Calculated properties

crystal, symmetry, system, experiment, functional, remark, result
Mg2 Pt5 Si2 Zn1, P4/mbm, -, -, DFT (r2SCAN), -, energy above the hull (EAH) 99 meV per atom; cohesion energy 4.96 eV/atom; total density of states (TDOS) at E_F 0.41 per eV per atom; bare electronic specific heat coefficient γ 9.6 mJ/(mol K²); volumetric mass density 12.36 g/cm^3; E_form (SOC) -0.672 eV/atom
MgSiO3 (magnesium metasilicate), C2/m, -, "MgSiO3 (Pbca): electronic permittivity = 2.69 (along b, 60 K, polarised infrared reflectance); MgSiO3 (enstatite, Pbca): standard entropy = 67.86 J/(mol K) (298 K); MgSiO3 (orthorhombic enstatite, Pbca): heat capacity = 82.1 J/(mol K) (300 K); MgSiO3 (orthorhombic): Grüneisen parameter = 0.926 (298 K, from measured expansion, bulk modulus and heat capacity); MgSiO3 (phase not stated): linear thermal expansion coefficient = 10.8 10⁻⁶/K (298 to 1273 K)", DFT-PBEsol, -, lowest Γ-point phonon frequency excluding acoustic modes (imaginary reported as negative) 150.6 cm-1; mean high-frequency relative permittivity 2.972; average linear CTE at 300 K 8.355 ppm/°C; Grüneisen constant γ at 300 K 1.171; C_P(T = 300 K) 82.25 J/(mol K); S at 298.15 K 65.80 J/(mol K)
Cd1 Hg1 Mg1 Te3, Cm, -, -, DFT-PBEsol, -, lowest Γ-point phonon frequency excluding acoustic modes (imaginary reported as negative) 27.39 cm-1; average linear CTE at 300 K 3.571 ppm/°C; Grüneisen constant γ at 300 K 0.361; C_P(T = 300 K) 144.84 J/(mol K); S at 298.15 K 281.82 J/(mol K)
Ga1 Ti1 Zn1, P63/mmc, -, -, PBEsol+DMFT, -, linear specific heat coefficient γ 3.651 mJ/(mol K²)
F7 K2 Rb1 Zn2, I4/mmm, -, -, DFT (r2SCAN), -, heat capacity at constant volume (50 K) 68 J/(mol K); heat capacity at constant volume (100 K) 164 J/(mol K); heat capacity at constant volume (200 K) 246 J/(mol K); heat capacity at constant volume (298 K) 272 J/(mol K); heat capacity at constant volume (600 K) 292 J/(mol K); heat capacity at constant volume (1000 K) 296 J/(mol K)
Hf1 Sn1 Ta1, I4/mmm, -, -, DFT (r2SCAN), -, energy above the hull (EAH) 11 meV per atom; cohesion energy 6.15 eV/atom; total density of states (TDOS) at E_F 0.43 per eV per atom; bare electronic specific heat coefficient γ 3.00 mJ/(mol K²); volumetric mass density 12.73 g/cm^3; E_form (SOC) -0.292 eV/atom
Ag1 Cu1 Ga2 Se2 Te2, C2, -, -, "r2SCAN+rVV10, harmonic", -, "highest frequency in the r²SCAN phonon dispersion 243 cm-1; DFT (r2SCAN) vibrational entropy at T = 298 K 324.0 J/(mol K); frequency of the most unstable phonon mode from r2SCAN (negative, or 0 if all modes are stable) 0 cm-1; tellurium phonon band centre ω_av (r2SCAN) 121 cm-1; average force constant of the Te atoms from the r2SCAN meta-GGA 137 N/m"
melt-quenched amorphous Hf0.8Y0.11Mg0.09O1.855, -, -, -, r2SCAN+rVV10, a learned potential made the glass, phonon entropy at 300 K 2.47 k_B per atom; phonon zero-point energy 66.7 meV per atom
As1 La8 S3 Te4, R-3m, -, -, r2SCAN+rVV10, -, energy above the hull (EAH) 5 meV per atom; cohesion energy 5.60 eV/atom; total density of states (TDOS) at E_F 0.37 per eV per atom; bare electronic specific heat coefficient γ 13.8 mJ/(mol K²); volumetric mass density 6.23 g/cm^3; E_form (SOC) -2.086 eV/atom
Co1 Mg2 Sc2, I4/mmm, at 4 GPa, -, PBEsol+DMFT, -, linear specific heat coefficient γ 12.085 mJ/(mol K²)
Bi2 Sn1 Te5, P-3m1, -, -, "PET-MAD, harmonic, on a structure that the potential relaxed and DFT didn't", -, "upper-to-lower edge frequency ratio of the lowest phonon band gap (machine-learning potential, 1 if no gap) 1; vibrational zero-point energy calculated with a machine learning force field 14.9 meV per atom; vibrational entropy at 298 K from a machine-learning potential 406.4 J/(mol K)"
L12 Ni3Ge, Pm-3m, -, -, r2SCAN+DMFT at 600 K with a fixed double counting, -, "magnetic-ion character at the poorer band edge in DMFT, set to 0 if gapless or if a wide band determines the gap 0.00 %; electronic heat capacity coefficient by DMFT 7.72 mJ/(mol K²)"
Ti5Al2C3 MAX phase, -, -, -, DFT (r2SCAN), -, heat capacity per unit mass at 300 K 0.587 J/(g K); electronic heat capacity 2 J/(mol K)
Hf4InAl, C2/m, -, -, DFT (r2SCAN), -, energy above the hull (EAH) 51 meV per atom; cohesion energy 5.48 eV/atom; total density of states (TDOS) at E_F 0.46 per eV per atom; bare electronic specific heat coefficient γ 6.48 mJ/(mol K²); volumetric mass density 11.36 g/cm^3; E_form (SOC) -0.244 eV/atom
Au2 Cu1 Sn1, R3m, -, -, DFT (r2SCAN), -, energy above the hull (EAH) 95 meV per atom; cohesion energy 3.50 eV/atom; total density of states (TDOS) at E_F 0.32 per eV per atom; bare electronic specific heat coefficient γ 3.00 mJ/(mol K²); volumetric mass density 12.64 g/cm^3; E_form (SOC) 0.000 eV/atom
HfCu5Au6, Immm, -, -, DFT (r2SCAN), -, energy above the hull (EAH) 55 meV per atom; cohesion energy 4.02 eV/atom; total density of states (TDOS) at E_F 0.29 per eV per atom; bare electronic specific heat coefficient γ 8.3 mJ/(mol K²); volumetric mass density 15.15 g/cm^3; E_form (SOC) -0.167 eV/atom
Hf1 O7 Si2 V1, C2, -, -, r2SCAN+U, -, heat capacity at constant volume (50 K) 23 J/(mol K); heat capacity at constant volume (100 K) 69 J/(mol K); heat capacity at constant volume (200 K) 141 J/(mol K); heat capacity at constant volume (298 K) 184 J/(mol K); heat capacity at constant volume (600 K) 241 J/(mol K); heat capacity at constant volume (1000 K) 261 J/(mol K)
O7 Si2 V1 Zr1, C2, -, -, r2SCAN+U, -, heat capacity at constant volume (50 K) 20 J/(mol K); heat capacity at constant volume (100 K) 67 J/(mol K); heat capacity at constant volume (200 K) 140 J/(mol K); heat capacity at constant volume (298 K) 184 J/(mol K); heat capacity at constant volume (600 K) 241 J/(mol K); heat capacity at constant volume (1000 K) 261 J/(mol K)
B1 Ni6 Sr2, Fm-3m, -, -, DFT (r2SCAN), -, energy above the hull (EAH) 297 meV per atom; cohesion energy 4.04 eV/atom; total density of states (TDOS) at E_F 0.37 per eV per atom; bare electronic specific heat coefficient γ 7.92 mJ/(mol K²); volumetric mass density 7.15 g/cm^3
O1 S1 Zn2, I-42d, -, -, DFT (r2SCAN), -, vibrational contribution to the entropy at 50 K 9.2 J/(mol K); vibrational contribution to the entropy at 100 K 30.4 J/(mol K); vibrational contribution to the entropy at 200 K 70.8 J/(mol K); vibrational contribution to the entropy at 298 K 102.8 J/(mol K); vibrational contribution to the entropy at 600 K 166.8 J/(mol K); vibrational contribution to the entropy at 1000 K 216.4 J/(mol K)
Bi1 O3 Rh1, Pnma, -, -, DFT (r2SCAN), -, vibrational contribution to the entropy at 50 K 12.0 J/(mol K); vibrational contribution to the entropy at 100 K 35.5 J/(mol K); vibrational contribution to the entropy at 200 K 81.0 J/(mol K); vibrational contribution to the entropy at 298 K 118.5 J/(mol K); vibrational contribution to the entropy at 600 K 196.0 J/(mol K); vibrational contribution to the entropy at 1000 K 257.5 J/(mol K)
Rh4 Y1 Zn3, P4/mmm, -, -, DFT (r2SCAN), -, energy above the hull (EAH) 26 meV per atom; cohesion energy 4.33 eV/atom; total density of states (TDOS) at E_F 0.45 per eV per atom; bare electronic specific heat coefficient γ 8.48 mJ/(mol K²); volumetric mass density 9.75 g/cm^3
Nb1 O6 Sr2 Zr1, I4/m, -, -, PBEsol+DMFT, -, linear specific heat coefficient γ 10.15 mJ/(mol K²)
Mg5Hf3, P4/mmm, -, -, DFT (r2SCAN), -, energy above the hull (EAH) 28 meV per atom; cohesion energy 3.43 eV/atom; total density of states (TDOS) at E_F 0.65 per eV per atom; bare electronic specific heat coefficient γ 12.32 mJ/(mol K²); volumetric mass density 6.09 g/cm^3; E_form (SOC) 0.023 eV/atom
Ga2 Ni4 V3, P-3m1, -, -, DFT (r2SCAN), -, energy above the hull (EAH) 30 meV per atom; cohesion energy 4.53 eV/atom; total density of states (TDOS) at E_F 0.48 per eV per atom; bare electronic specific heat coefficient γ 10.08 mJ/(mol K²); volumetric mass density 8.07 g/cm^3
As1 B3 Se2, R3m, -, -, "r2SCAN+rVV10, harmonic, at constant volume", -, harmonic vibrational heat capacity at 298 K calculated with r2SCAN 105.6 J/(mol K)
Fe2CoAlC, P4/mmm, -, -, PBEsol+DMFT, -, linear specific heat coefficient γ 29.100 mJ/(mol K²)
Au1 Nb2 Ti5, I4/mmm, -, -, DFT (r2SCAN), -, energy above the hull (EAH) 93 meV per atom; cohesion energy 5.06 eV/atom; total density of states (TDOS) at E_F 1.11 per eV per atom; bare electronic specific heat coefficient γ 20.88 mJ/(mol K²); volumetric mass density 7.59 g/cm^3; E_form (SOC) -0.117 eV/atom
melt-quenched amorphous Al0.55Hf0.35Si0.1O1.725, -, -, -, r2SCAN+rVV10, a learned potential made the glass, phonon entropy at 300 K 1.90 k_B per atom; phonon zero-point energy 83.5 meV per atom
Cu1 Mg7 O8, P4/mmm, -, -, DFT (r2SCAN), -, energy above the hull (EAH) 22 meV per atom; cohesion energy 5.09 eV/atom; total density of states (TDOS) at E_F 0.07 per eV per atom; bare electronic specific heat coefficient γ 2.6 mJ/(mol K²); volumetric mass density 4.04 g/cm^3
Ag1 S1 Tl1, Pnma, -, "standard entropy = 136.7 J/(mol K) (298 K, EMF)", DFT-PBEsol, -, lowest Γ-point phonon frequency excluding acoustic modes (imaginary reported as negative) 23.75 cm-1; average linear CTE at 300 K 17.13 ppm/°C; Grüneisen constant γ at 300 K 0.870; C_P(T = 300 K) 73.26 J/(mol K); S at 298.15 K 151.56 J/(mol K)
Ba1 Ga1 O1 P1, P3m1, -, -, DFT (r2SCAN), -, vibrational contribution to the entropy at 50 K 16.0 J/(mol K); vibrational contribution to the entropy at 100 K 42.8 J/(mol K); vibrational contribution to the entropy at 200 K 88.4 J/(mol K); vibrational contribution to the entropy at 298 K 122.0 J/(mol K); vibrational contribution to the entropy at 600 K 187.2 J/(mol K); vibrational contribution to the entropy at 1000 K 237.2 J/(mol K)